Simulation summary

Au₃NiTi₈ [P4/mmm] | r²SCAN | mean Bader effective charge Q_B of Ni -1.47 e | mean Bader effective charge Q_B of Au -1.34 e
Ir₃Nb₂Ru [Cmmm] | r²SCAN | elastic modulus c44 97.0 GPa | elastic modulus c55 205 GPa | elastic modulus c66 220 GPa
P63/mmc AgAlO2(10-10) on Fd-3m ZnGa2O4(100) | r2SCAN+rVV10 with HSE06 band edges | valence band offset (AgAlO₂ relative to ZnGa₂O₄) 1.53 eV | conduction band offset (AgAlO₂ relative to ZnGa₂O₄) -0.01 eV
alpha-MgH2 [P42/mnm] | TM | volume 9.7 Å³ per atom [experiment: volume = 10.27 Å³/atom (diffraction)]
AlAs₃Ga₂ [P3̄m1] | PET-MAD-S 1.6 (machine-learned potential) | VRH shear modulus G 35.05 GPa | polycrystalline Young's modulus (Hill) 92.32 GPa | C11 127.8 GPa | C12 57.36 GPa | C13 67.00 GPa | C33 118.5 GPa
LiCl·H₂O [Cmcm], point defect Oᵢ | HSE06 | double donor level (2+/+) above E_v 0.46 eV | double donor level (2+/+) below E_c 6.48 eV | donor level (+/0) above E_v 0.87 eV | donor level (+/0) below E_c 6.07 eV | transition level (0/2-) above E_v 3.19 eV | transition level (0/2-) below E_c 3.75 eV
V5O12 [P1] | r2SCAN+U | E_above_hull 67 meV per atom | mass density 3.98 g cm⁻³
Ti4As3 [I-43d], (110) surface | r²SCAN | E_vac − E_F 3.25 eV
double perovskite barium lutetium tantalate | r²SCAN | α_e 2.69 | binding energy of the electron polaron 178 meV | m*_pol (electron) 1.2 m_0 | Fröhlich polaron coupling constant for holes 4.54 | stabilisation energy of the hole polaron 310 meV | hole effective mass including the polaron correction 7.2 m_0
I₄N₂Rb₅ [P2/m] | r2SCAN+rVV10 | hole effective mass at 3° from the a axis 18 m_0 | effective mass of holes at 3° to the ab-plane normal 26 m_0
HfO₄W [Cmmm] | r2SCAN+U | ΔE_f -2.88 eV/atom
ordered ScSb₀.₅As₀.₅ [R3̄m] | r²SCAN | mass density 5.185 g cm⁻³ | mean nearest-neighbour (NN) spacing 2.804 Å | lattice constant a 3.997 Å | c-axis lattice parameter 19.90 Å | avg. NN distance at the Sb site (6 neighbors) 2.924 Å